1. rhombohedral elemental bismuth (No. 166): RPBE effective isotropic shear modulus μ 8.96 GPa, isotropic Young's modulus 23.4 GPa, ν_iso 0.304, C11 56.2 GPa, C12 19.5 GPa, C13 13.8 GPa [experiment: shear modulus = 12 GPa (static), Young's modulus = 31.7 GPa (298 K), Poisson's ratio = 0.33 (isotropic), C11 = 63.4 GPa (α-As type), C12 = 24.9 GPa (single crystal, 295 K), C13 = 24.9 GPa (290 K, ultrasonic pulse echo overlap)]
2. C26H38N2 (No. 2): r2SCAN+rVV10 energy above the convex hull 104 meV atom⁻¹, cohesive energy 4.62 eV/atom, crystal density 1.17 g/cm3